Ho(OH)3 (P63/m, Z = 2) | measured | unit cell volume 120.8 Å³
CoSn2 (I4/mcm, Z = 4, single crystal, 300 K, synchrotron single-crystal X-ray diffraction) | measured | unit cell volume 220.8 Å³
Li2NiW2O8 (P-1, Z = 1, diffraction) | measured | unit cell volume 134.4 Å³
BaLa2BeO5 (P21/c, Z = 4, diffraction) | measured | unit cell volume 504.4 Å³
Re (hexagonal, P63/mmc, 2 atoms per cell, 298 K) | measured | unit cell volume 29.45 Å³
TmIn3 (Pm-3m, Z = 1, diffraction) | measured | unit cell volume 88.42 Å³
C8H8N2O (P-1, Z = 2, 293 K, diffraction) | measured | unit cell volume 367.1 Å³
U3Fe2Ge7 (Cmmm, Z = 2, 293 K, diffraction) | measured | unit cell volume 432.6 Å³
KNa2 (C14, P63/mmc, Z = 4) | measured | unit cell volume 598.7 Å³
BaBOF3 (P21/c, 24 atoms per cell, 296 K, diffraction) | measured | unit cell volume 310.3 Å³
Pb2CS2O6 (Pnma, 44 atoms per cell, diffraction) | measured | unit cell volume 655 Å³
Co3O4 (cubic spinel, Fd-3m, Z = 8, powder XRD) | measured | unit cell volume 526.7 Å³
Cu2H6Pb5CS3O21 (Pmn21, Z = 2, diffraction) | measured | unit cell volume 941.3 Å³
ErNi3Al9 (R32, hexagonal axes, Z = 6, single crystal, 293 K, single-crystal X-ray diffraction) | measured | unit cell volume 1252 Å³
KReO4 (tetragonal, I41/a, Z = 4, X-ray diffraction) | measured | unit cell volume 405.8 Å³
VSn2 (Fddd, 48 atoms per cell, diffraction) | measured | unit cell volume 971.5 Å³
ZnB3Ir4 (Pmmm, 16 atoms per cell, diffraction) | measured | unit cell volume 183 Å³
EuO (rock-salt, Fm-3m, 8 atoms per cell) | measured | unit cell volume 136 Å³
C8H8FNO (Cc, 76 atoms per cell, 120 K, diffraction) | measured | unit cell volume 750.6 Å³
Ba2NdPaO6 (Fm-3m, Z = 4, X-ray powder camera) | measured | unit cell volume 690.8 Å³
K2CeSi6O15 (C2/c, 96 atoms per cell, diffraction) | measured | unit cell volume 1346 Å³
NaLiSiB3HO8 (P21/c, Z = 4, 298 K, diffraction) | measured | unit cell volume 594.2 Å³
SiO2 (Cc, 24 atoms per cell, diffraction) | measured | unit cell volume 351.7 Å³
BaB6 (CaB6 type, Pm-3m, 7 atoms per cell, 300 K, X-ray diffraction) | measured | unit cell volume 77.89 Å³
La2SrAl2O7 (Ruddlesden-Popper n=2, I4/mmm, 24 atoms per cell) | measured | unit cell volume 287.2 Å³
MgPd (Pm-3m, 2 atoms per cell, diffraction) | measured | unit cell volume 30.37 Å³
NaMo2P3O13 (P-1, Z = 2, diffraction) | measured | unit cell volume 493.1 Å³
TiMn2O4 (Fd-3m, Z = 8, diffraction) | measured | unit cell volume 653.7 Å³
YBa2Cu3O6 (tetragonal, P4/mmm, 12 atoms per cell, 296 K, neutron powder diffraction) | measured | unit cell volume 176 Å³
FeTi (bcc, Pm-3m, Z = 1) | measured | unit cell volume 26.36 Å³
Bi2GdO4Cl (P4/mmm, Z = 1, powder, diffraction) | measured | unit cell volume 134 Å³
LaC2 (I4/mmm, 6 atoms per cell, diffraction) | measured | unit cell volume 101.7 Å³